Calculated properties

* Cr4Mg2CAs (P-3m1, trigonal): PBEsol polycrystalline transverse sound velocity 3.922 km s⁻¹, elastic Debye temperature θ_D 549.7 K
* BaFe2(SeO3)4 (P2/c, monoclinic): r2SCAN+U ω_max 853 1/cm, average phonon frequency 352 1/cm, Debye temperature from the mean phonon frequency 675 K, widest gap in the phonon density of states 115 1/cm, zero-point energy 65.5 meV/atom, isochoric specific heat capacity (298 K) 0.479 J/g·K
* Hf4ZnInC2 (hafnium zinc indium carbide) (P-6m2, hexagonal): r2SCAN shear modulus μ 79.0 GPa, elastic modulus (E) 199 GPa, Poisson coefficient 0.26, density 11.2 g/cm3, bulk modulus of elasticity 135 GPa, universal anisotropy index A^U 0.57
* UAsSe (P4/nmm, tetragonal): PBEsol computed band-gap energy 0.00 eV [experiment: band gap = 0 eV (PbFCl type, metallic, no gap)]
* Au2SnMoS6 (gold tin molybdenum sulfide) (P-1, triclinic): r2SCAN+rVV10 E_f -0.41 eV per atom
* silica (Cmc21, orthorhombic): r2SCAN spontaneous polarization 0.0 μC/cm2, switching energy barrier ΔE (upper limit) 6.7 meV/atom, potential-well depth of the polar phase (upper limit) 6.7 meV/atom, energy of the nonpolar reference structure relative to the polar phase 6.7 meV/atom
* AgCu2SbS4 (I-42m, tetragonal): r2SCAN (remark: without LO-TO splitting) ω_max(Γ) 328 1/cm
* BaPtO2 (barium platinum oxide) (Cmcm, orthorhombic): r2SCAN electric field gradient (EFG) V_zz at barium nuclei -22.8 ×10²¹ V/m², electric field gradient asymmetry η at the barium nucleus 0.87, size of the Ba NMR quadrupolar coupling C_Q 130 MHz, Ba NQR frequency ν_NQR (highest line) 72.8 MHz, electric field gradient (EFG) V_zz at oxygen nuclei -12.3 ×10²¹ V/m², electric field gradient asymmetry η at the oxygen nucleus 0.17
* wurtzite-stannite copper zinc germanium sulfide, substitutional Al on the Ge site (Al_Ge), Δμ at the growth limit of lowest defect ΔH_f: r2SCAN with HSE06 band edges formation energy in the 0 charge state with the Fermi level at the valence band maximum 0.97 eV, formation energy in the -1 charge state with the Fermi level at the valence band maximum 1.06 eV
* CaCu4Sb2 (R-3m): PBEsol lowest optical phonon frequency at Γ (imaginary shown as negative) 29.28 1/cm
* Ba4PaRu3O12 (barium protactinium ruthenium oxide) (Cm, monoclinic): HSE06 computed direct band gap 1.68 eV
* SrNiPdSb2 (strontium nickel palladium antimonide) (P4/nmm, tetragonal): r2SCAN width of the photon-energy range with hyperbolic dispersion 0.00 eV, absorptive part ε_2 of the interband dielectric function averaged from 800 to 2500 nm 29
* PtInS (platinum indium sulfide) (Pmn21, orthorhombic): r2SCAN Drude plasma energy ħΩ_p 2.11 eV, r.m.s. Fermi speed 3.73 ×10⁵ m/s, ρ_0λ product 43.0 ×10⁻¹⁶ Ω m², minimum plasma energy ħω_p 1.72 eV, ħω_p (max) 2.59 eV, best-axis ρλ 30.0 ×10⁻¹⁶ Ω m²
* BaV10O15 (barium vanadium oxide) (Cmce, orthorhombic), vanadium 2p core state, reference: vanadium, in space group 229: r2SCAN initial-state shift 0.29 eV
* tetragonal dimanganese antimonide: r2SCAN cell volume per atom 18.9 Å³/atom [experiment: volume = 18.17 Å³/atom (diffraction)]
* K3MnH5 (potassium manganese hydride) (I4/mcm, tetragonal): HSE06 computed band-gap energy 4.16 eV
* Ru2Ge (ruthenium germanide) (Pnma, orthorhombic): r2SCAN E_f -0.08 eV per atom
* Sr3SnSe4 (strontium tin selenide) (P4/mmm, tetragonal), tin-119 Mössbauer spectra: r2SCAN+rVV10 isomer shift (IS) at the Sn site relative to CaSnO3 or SnO2 3.84 mm/s, nuclear quadrupole splitting of Sn -0.10 mm/s, electric field gradient (EFG) V_zz at tin nuclei 1.21 ×10²¹ V/m², electric field gradient asymmetry η at the tin nucleus 0.00
* hafnium (Fmm2, orthorhombic): r2SCAN reflectivity at 450 nm 52 %, reflectivity at 550 nm 54 %, reflectivity at 633 nm 52 %, reflectivity at 650 nm 52 %
* sodium tellurite (P21/c, monoclinic): r2SCAN Na a-axis RMS displacement at 298 K 0.121 Å, rms displacement of Na along the b axis at 298 K 0.124 Å, root-mean-square displacement of sodium along the c axis at 298 K 0.128 Å, Te a-axis RMS displacement at 298 K 0.087 Å, rms displacement of Te along the b axis at 298 K 0.089 Å, root-mean-square displacement of tellurium along the c axis at 298 K 0.092 Å
* Rb3RhO3 (Cmcm): r2SCAN E_above_hull 0.0 meV/atom, energy of cohesion 3.54 eV per atom, density 4.38 g/cm3
* LaMg2GaN (lanthanum magnesium gallium nitride) (Cmcm, orthorhombic): r2SCAN Drude plasma energy ħΩ_p 3.89 eV, r.m.s. Fermi speed 7.37 ×10⁵ m/s, ρ_0λ product 26.7 ×10⁻¹⁶ Ω m², minimum plasma energy ħω_p 0.94 eV, ħω_p (max) 5.28 eV, best-axis ρλ 15.7 ×10⁻¹⁶ Ω m²
* La2Ir4SnSb3 (lanthanum iridium tin antimonide) (P-4m2, tetragonal): r2SCAN volume-normalised absorption cross-section of a small spherical particle in water over 400–700 nm 16 μm²/μm³, volume-normalised absorption cross-section of a small spherical particle in water over 700–1350 nm 6.8 μm²/μm³
* Nb3MnB7 (niobium manganese boride) (Cmcm, orthorhombic): r2SCAN mean atoms-in-molecules (AIM) basin volume for Nb 11.9 Å3, mean atoms-in-molecules (AIM) basin volume for Mn 8.5 Å3, mean atoms-in-molecules (AIM) basin volume for B 8.0 Å3
* EuPo (Fm-3m): HSE06 computed direct band gap 1.49 eV
* Sb8Se5STe6 (Cm, monoclinic), +1.5% [100] uniaxial strain: r2SCAN+D3(BJ) distance from Se to its farthest first-shell neighbor 2.889 Å, mean transverse strain ε_trans -0.227 %
* Mg(VO)4(PO4)4 (P1): r2SCAN+U electron effective mass for density of states calculations 5.9 m0, conduction band effective density of states N_c at 300 K 3.6e+20 cm^-3, energy separation to the next conduction band of the same spin 0.34 eV, separation between the spin-up and spin-down conduction band minima 0.01 eV, m_h 7.3 m0, m_h* (DOS) 6.6 m0
* Cs2PuBr4Cl2 (C2/m): r2SCAN+U E_above_hull 8 meV/atom, density 4.53 g/cm3
* Sr2PO3N (Pnma, orthorhombic), native Sr interstitial (Sr_i), Δμ at the growth limit of lowest defect ΔH_f: r2SCAN with HSE06 band edges (remark: further charges may be stable) formation energy in the +2 charge state with the Fermi level at the valence band maximum 0.32 eV, formation energy in the +1 charge state with the Fermi level at the valence band maximum 4.22 eV, formation energy in the 0 charge state with the Fermi level at the valence band maximum 8.72 eV
* intermetallic Ag8Ga2Al (C2/m, monoclinic): r2SCAN E_f 0.00 eV per atom
* CaIr2GaSi (calcium iridium gallium silicide) (P4/nmm, tetragonal): r2SCAN B_0 157 GPa
* Ca2Mg(CO3)3 (P31c, trigonal): HSE06 computed band-gap energy 6.69 eV